First-principles data

Cs2PtBr6 (space group P-3m1) / r2SCAN+rVV10 / magnetization M: 0.0 μ_B/atom
Cu2ZnGeO4 (space group C222) / hybrid DFT (HSE06) / magnetization M: 0.0 μ_B/atom
K2VOF5 (space group C2/c) / DFT (r2SCAN) / highest spin magnetic moment among all atomic sites: 0.000 Bohr magnetons
Tl2Ag2SiS4 (space group C2/c), ion: Ag, by: vacancy / the learned potential PET-MAD (on structures that it relaxed and DFT didn't) / vacancy-mediated Ag migration barrier (MLIP): 0.67 eV / ML-potential V_Ag diffusion barrier E_mig for transport in all three directions: 0.77 eV
B2 PdCu / DFT-PBEsol / electron-phonon resistivity at 300 K: 4 μΩ·cm [experimental value: resistivity 5.48 μΩ cm (polycrystal, 295 K, resistometry)]
3C-silicon carbide, at 5 GPa / GFN1-xTB (tight binding) / atomic volume: 11 Å³ per atom [experimental value: SiC (F-43m) at ambient pressure: volume 10.35 Å³/atom (diffraction)]
EuSn2Cl6 (space group P-62m) / r2SCAN+rVV10 / ΔHf: -1.7 eV/atom
Ru2Al3 (space group I4/mmm) / DFT (r2SCAN) / width of the transparency window above the lowest plasmon: 0.00 eV / hyperbolic window width ΔE: 0.50 eV / chroma C*: 3 / perceptual lightness L*: 70 / a*: -1 / b* component in CIE L*a*b* color space: 3
PdBi2 (space group I4/mmm) / r2SCAN+rVV10 / fraction of incident solar radiation absorbed by a flat surface: 36 % / plasmonic figure of merit −ε′/ε″ at 800 nm: 0.00
InBr (indium(I) bromide) (space group Cmcm) / r2SCAN+rVV10 / theoretical energy gap: 1.4 eV [experimental value: band gap 2.13 eV (an indirect exciton gap, at 2 K, by wavelength-modulated absorption, on a single crystal)]
InS (indium monosulfide) (space group P6_3/mmc), 2D form, layer count 4 / PET-OMAD-S+D3(BJ) (machine-learned potential) / cleavage energy Ecl: 0.5 J m⁻²
cubic magnesium stannide, at 1.5 GPa / PET-OMAD-S (machine-learned potential) / compression modulus: 46 GPa [experimental value: Mg2Sn (Fm-3m) at ambient pressure: bulk modulus 41.66 GPa (298 K, adiabatic)]
AlB2-type ZrB2 (space group P6/mmm) / DFT-PBEsol / atomic volume: 10 Å³ per atom [experimental value: volume 10.18 Å³/atom (diffraction)]
MgHg2ZnS4 (space group I-42m) / DFT (r2SCAN) (remark: without LO-TO splitting) / highest-frequency Γ mode without LO–TO splitting: 335 cm^-1
Tl2Nb3S6 (space group R32) / r2SCAN+rVV10 / ΔHf: -1.2 eV/atom
ordered MoSe1.5Te0.5 (space group Pmm2) / GLLB-SC / theoretical minimum vertical band gap: 1.215 eV [experimental value: MoSe1.5Te0.5 (alloy, P63/mmc): optical gap 1.42 eV (1 layer, photoluminescence peak)]
NiRu2Al3 (space group P-3m1) / DFT-PBEsol / calculated density: 7.465 g/cc / mean distance to the closest neighbouring atom: 2.517 angstrom / a: 4.160 angstrom / unit-cell parameter c: 5.072 angstrom / mean bond length at the Ru site for 8-fold coordination: 2.543 angstrom / mean bond length at the Ni site for 8-fold coordination: 2.546 angstrom
Cs2CuMnF6 (space group I4/mmm) / r2SCAN+U / calculated density: 5.04 g/cc / formation energy with respect to competing phases: 1 meV per atom
La2MgO4 (space group Cmce) / the RPA on the volume (on PBEsol's orbitals) / V_RPA: 13.68 Å³ per atom
γ-copper(I) bromide (space group F-43m), at 1.5 GPa / GW (G₀W₀@PBE) / theoretical minimum vertical band gap: 1.360 eV [experimental value: CuBr (cubic, F-43m) at ambient pressure: band gap 2.94 eV (293 K)]
double perovskite BYNO / DFT (r2SCAN) / ΔHf: -3.4 eV/atom
CsGaTe2 (space group C2/c) / DFT-PBE / theoretical energy gap: 1.4 eV
TiNbN2 (space group P-6m2), in the unit cell of TiMoN2 / DFT (r2SCAN) / theoretical energy gap: 0.0 eV
TaTc (space group Pm-3m) / DFT-PBEsol / 300 K resistivity of 8-nm-wide square nanowires calculated with spin-orbit interaction: 20.1 μΩ·cm